Simulation summary

| formula | symmetry | case | measured | theory | remark | formation energy per atom [eV atom⁻¹] |
|---|---|---|---|---|---|---|
| orthorhombic silicon diselenide | Ibam, orthorhombic | - | formation enthalpy = -180 kJ/mol (298 K, thermochemical tables) | PBEsol | - | -0.41 |
| La2Cu2Ga | Immm, orthorhombic | - | - | r2SCAN | - | -0.35 |
| Au2ZnCl4 | I-42m | - | - | PBEsol | - | -0.40 |
| Sr5Nb4O15 | P-3m1, trigonal | - | - | HSE06 | - | -3.08 |
| Mg3Au4Al | P4/mmm, tetragonal | - | - | optB86b-vdW | - | -0.55 |
| ordered Pb2ZnSe2.5Te0.5 | P-3m1, trigonal | - | - | r2SCAN+SOC | - | -0.48 |
| KRb2P | Fm-3m, cubic | - | - | PET-OMat-S+D3(BJ) (machine-learned potential) | - | -0.15 |
| D03 Fe3Ga | - | - | - | OFR2 | - | -0.07 |
| Ba3Cu2Fe2O5Se2 | I4/mmm, tetragonal | - | - | r2SCAN | - | -1.90 |
| Na4Ni5O10 | P-1, triclinic | - | - | r2SCAN+U | - | -1.28 |
| Ac4Cd5In3 | P3m1, trigonal | - | - | r2SCAN+rVV10 | - | -0.52 |
| VSe2Br2 | P-1, triclinic | - | - | r2SCAN+rVV10 | - | -0.72 |
| Sn2AsTe | R-3m, rhombohedral | - | - | PBEsol | - | -0.15 |
| C15 ZrCr2 | Fd-3m | - | - | revTPSS | - | 0.00 |
| KSrIrH6 | F-43m, cubic | - | - | mBEEF | - | -0.59 |
| potassium hexafluoroiodate | R-3, rhombohedral | - | - | SevenNet-0 (machine-learned potential) | doubtful | -1.91 |
| Y3Se | R-3m, rhombohedral | - | - | r2SCAN+rVV10 | - | -0.98 |
| CrB-type strontium monosilicide | - | - | formation enthalpy = -103.4 kJ/mol (powder, 298 K, Knudsen effusion mass spectrometry and weight loss) | MS-B86bl | - | -0.43 |
| LiMnOs3 | C2/m, monoclinic | - | - | r2SCAN | - | 0.02 |
| CO2 | P42/mnm | started as P42/mnm | - | r2SCAN+rVV10 | - | -1.40 |
| KPrSiSe4 | P21 | - | - | r2SCAN+rVV10 | - | -1.45 |
| Fr3CuAg2Sb2 | C2/m, monoclinic | - | - | PET-MAD-S 1.6 (machine-learned potential) | - | -0.32 |
| WPd5Te | P4/mmm, tetragonal | - | - | PBEsol | - | -0.08 |
| LiH3O2 | C2/m, monoclinic | - | formation enthalpy = -788.3 kJ/mol (298 K) | RPA@r2SCAN | - | -1.35 |